crystal  space group  theory  result  observed
Sc3GaO6  Cmc21  r²SCAN  shear elastic modulus 73.6 GPa; modulus of elasticity 193 GPa; Poisson's ratio (μ) 0.31; crystal density 4.52 g/cm³; hydrostatic bulk modulus 172 GPa; universal anisotropy factor A_U 1.5  -
La2Ni2Ga  C2/c  r²SCAN  shear elastic modulus 26.7 GPa; modulus of elasticity 71.9 GPa; Poisson's ratio (μ) 0.34; crystal density 7.55 g/cm³; hydrostatic bulk modulus 76.5 GPa; universal anisotropy factor A_U 0.22  -
BaPtTaO6  P312  r²SCAN  shear elastic modulus 29.9 GPa; modulus of elasticity 81.2 GPa; Poisson's ratio (μ) 0.36; crystal density 7.19 g/cm³; hydrostatic bulk modulus 87.9 GPa; universal anisotropy factor A_U 2.2  -
Ga4AuLa5  P4/mmm, No. 123  r²SCAN  shear elastic modulus 25.3 GPa; modulus of elasticity 66.2 GPa; Poisson's ratio (μ) 0.31; crystal density 7.25 g/cm³; hydrostatic bulk modulus 58.3 GPa; universal anisotropy factor A_U 0.69  -
Mn2LuGe2  I4/mmm, No. 139  r²SCAN  shear elastic modulus 53 GPa; modulus of elasticity 130 GPa  -
InCo4La2Ge3  P-4m2, No. 115  r²SCAN  shear elastic modulus 51.5 GPa; modulus of elasticity 129 GPa; Poisson's ratio (μ) 0.25; crystal density 7.64 g/cm³; hydrostatic bulk modulus 86.8 GPa; universal anisotropy factor A_U 0.40  -
Al3PtNb2  P6_3/mmc, No. 194  r²SCAN  shear elastic modulus 113 GPa; modulus of elasticity 281 GPa; Poisson's ratio (μ) 0.24; crystal density 8.20 g/cm³; hydrostatic bulk modulus 179 GPa; universal anisotropy factor A_U 0.02  -
Ni3IrTe8  C2/m  r2SCAN+rVV10  shear elastic modulus 28.1 GPa; modulus of elasticity 71.5 GPa; Poisson's ratio (μ) 0.27; crystal density 8.28 g/cm³; hydrostatic bulk modulus 45.1 GPa; universal anisotropy factor A_U 2.0  -
Al4GeP3  P-43m, No. 215  r²SCAN  shear elastic modulus 7 GPa; modulus of elasticity 20 GPa  -
C4H7O2N  P2_1, No. 4  r2SCAN+rVV10  shear elastic modulus 5.0 GPa; modulus of elasticity 13.4 GPa; Poisson's ratio (μ) 0.35; crystal density 1.47 g/cm³; hydrostatic bulk modulus 9.9 GPa; universal anisotropy factor A_U 8.0  -
CsRb2K(TeO3)2  P321  r²SCAN  shear elastic modulus 10.0 GPa; modulus of elasticity 26.3 GPa; Poisson's ratio (μ) 0.31; crystal density 4.06 g/cm³; hydrostatic bulk modulus 22.7 GPa; universal anisotropy factor A_U 0.46  -
yttrium orthoaluminate (YAlO3)  Imma, No. 74  r²SCAN  shear elastic modulus 107 GPa; modulus of elasticity 274 GPa; Poisson's ratio (μ) 0.28; crystal density 5.38 g/cm³; hydrostatic bulk modulus 205 GPa; universal anisotropy factor A_U 0.55  YAlO3 (Pnma): bulk modulus 192 GPa (isothermal equation of state from diffraction to 8.8 GPa); YAlO3 (orthorhombic, Pnma): density 5.35 g/cm³ (single crystal, undoped)
Cu2Pd5Mg  I4/mmm, No. 139  r²SCAN  shear elastic modulus 46.5 GPa; modulus of elasticity 127 GPa; Poisson's ratio (μ) 0.37; crystal density 9.99 g/cm³; hydrostatic bulk modulus 159 GPa; universal anisotropy factor A_U 3.7  -
MoFe3O6  R-3, No. 148  r2SCAN+U  shear elastic modulus 79 GPa; modulus of elasticity 204 GPa  -
InGaB2O6  R-3, No. 148  r²SCAN  shear elastic modulus 94 GPa; modulus of elasticity 243 GPa  -
Chevrel Mo6LiSe8  -  r²SCAN  shear elastic modulus 11.0 GPa; modulus of elasticity 30.5 GPa; Poisson's ratio (μ) 0.39; crystal density 6.43 g/cm³; hydrostatic bulk modulus 42.9 GPa; universal anisotropy factor A_U 18  -
ScPSe2S2  P-1, No. 2  r2SCAN+rVV10  shear elastic modulus 15.3 GPa; modulus of elasticity 38.1 GPa; Poisson's ratio (μ) 0.24; crystal density 3.54 g/cm³; hydrostatic bulk modulus 21.6 GPa; universal anisotropy factor A_U 2.7  -
Ca2PI  R-3m, No. 166  r2SCAN+rVV10  shear elastic modulus 25.1 GPa; modulus of elasticity 61.8 GPa; Poisson's ratio (μ) 0.23; crystal density 3.38 g/cm³; hydrostatic bulk modulus 37.9 GPa; universal anisotropy factor A_U 0.20  -
YO  Fddd  r²SCAN  shear elastic modulus 39.5 GPa; modulus of elasticity 101 GPa; Poisson's ratio (μ) 0.28; crystal density 4.30 g/cm³; hydrostatic bulk modulus 67.9 GPa; universal anisotropy factor A_U 0.83  -
Al5IrZr  P4/mmm, No. 123  r²SCAN  shear elastic modulus 79.1 GPa; modulus of elasticity 197 GPa; Poisson's ratio (μ) 0.24; crystal density 5.84 g/cm³; hydrostatic bulk modulus 127 GPa; universal anisotropy factor A_U 0.14  -
Al3VZr2  R-3m, No. 166  r²SCAN  shear elastic modulus 94.1 GPa; modulus of elasticity 223 GPa; Poisson's ratio (μ) 0.19; crystal density 4.86 g/cm³; hydrostatic bulk modulus 119 GPa; universal anisotropy factor A_U 0.07  -
Al2Au2Th  I4/mmm, No. 139  r²SCAN  shear elastic modulus 47 GPa; modulus of elasticity 124 GPa  -
LiGeBO4  I-4, No. 82  r²SCAN  shear elastic modulus 63.4 GPa; modulus of elasticity 156 GPa; Poisson's ratio (μ) 0.23; crystal density 3.67 g/cm³; hydrostatic bulk modulus 97.8 GPa; universal anisotropy factor A_U 0.46  -
SnRu4Zr3  R-3m, No. 166  r²SCAN  shear elastic modulus 102 GPa; modulus of elasticity 263 GPa; Poisson's ratio (μ) 0.28; crystal density 9.70 g/cm³; hydrostatic bulk modulus 200 GPa; universal anisotropy factor A_U 0.10  -
AgZnCr4S8  F-43m  r²SCAN  shear elastic modulus 24.8 GPa; modulus of elasticity 68.2 GPa; Poisson's ratio (μ) 0.37; crystal density 4.14 g/cm³; hydrostatic bulk modulus 90.6 GPa; universal anisotropy factor A_U 0.23  -
strontium orthogermanate (Sr2GeO4)  P2_1/c, No. 14  r²SCAN  shear elastic modulus 43 GPa; modulus of elasticity 111 GPa  -
magnesium bismuthate (Bi2MgO6)  P4_2/mnm, No. 136  r²SCAN  shear elastic modulus 70.2 GPa; modulus of elasticity 181 GPa; Poisson's ratio (μ) 0.29; crystal density 7.81 g/cm³; hydrostatic bulk modulus 139 GPa; universal anisotropy factor A_U 1.7  -
InCuPt  P4/nmm, No. 129  r²SCAN  shear elastic modulus 23.6 GPa; modulus of elasticity 66.9 GPa; Poisson's ratio (μ) 0.42; crystal density 12.4 g/cm³; hydrostatic bulk modulus 139 GPa; universal anisotropy factor A_U 1.0  -
HfZr3N2  P-3m1  r²SCAN  shear elastic modulus 82 GPa; modulus of elasticity 210 GPa  -
AgSbTe2  P4/mmm  r2SCAN+rVV10  shear elastic modulus 23.0 GPa; modulus of elasticity 61.2 GPa; Poisson's ratio (μ) 0.33; crystal density 7.26 g/cm³; hydrostatic bulk modulus 60.2 GPa; universal anisotropy factor A_U 2.0  AgSbTe2 (Fm-3m): density 7.12 g/cm³ (composition possibly Ag19Sb29Te52), bulk modulus 45 GPa
ScAl2Sn  I4/mmm  r²SCAN  shear elastic modulus 62.2 GPa; modulus of elasticity 150 GPa; Poisson's ratio (μ) 0.20; crystal density 4.68 g/cm³; hydrostatic bulk modulus 83.7 GPa; universal anisotropy factor A_U 0.44  -
Ga4AuRh5  R-3m, No. 166  r²SCAN  shear elastic modulus 65 GPa; modulus of elasticity 176 GPa  -